Computed values

formula; space group; system; lab value; functional; volume [Å³ per atom]
ruthenium nickel silicide RuNiSi₂; P4/mmm; -; -; DFT (PBEsol); 12
PbCl2-type zirconium diantimonide; -; -; ZrSb2 (Pnnm): volume 24.13 Å³/atom (diffraction); DFT (PBEsol); 23
Sr2Mo2Ni15; R-3m; -; -; r2SCAN meta-GGA; 13
Pb₅C₃Ge₂; P3m1; -; -; r2SCAN meta-GGA; 24
Ca-Pt-Sn compound CaPtSn; Pnma; -; -; DFT (PBE); 23
Hf₄Sn₂SiGeO₁₆; Pmmm; -; -; MACE-MPA-0 (machine-learned potential); 12
MgGaOBr₂F; P1̄; -; -; r2SCAN+rVV10; 19
zinc-blende ZnSe; -; -; volume 22.76 Å³/atom (diffraction); DFT (PBEsol); 22
anatase-type zirconia; -; -; ZrO2 (P21/c): volume 11.73 Å³/atom (298 K, diffraction); rigid-ion Morse (force field); 14
NaH₂(BH₄); Fdd2; -; -; HSE06 hybrid DFT; 11
lithium thallium telluride LiTlTe₂; I4̄2d; -; -; DFT (PBE); 35
scandium beryllium germanide ScBe₂Ge₂; P3̄m1; -; -; r2SCAN meta-GGA; 16
hexagonal molybdenum phosphide; -; -1% uniaxial strain along [11-20]; unstrained MoP (P-6m2): volume 14.35 Å³/atom (diffraction); DFT (PBE); 14
beryllium aluminum fluoride Be₂AlF₇; R3̄; -; -; r2SCAN+rVV10; 12
ScNb3C4; Pm-3m; -; -; r2SCAN meta-GGA; 11
fluorite cadmium fluoride; Fm3̄m; at 12 GPa; CdF2 (Fm-3m) at ambient pressure: volume 13.03 Å³/atom (diffraction); WC; 12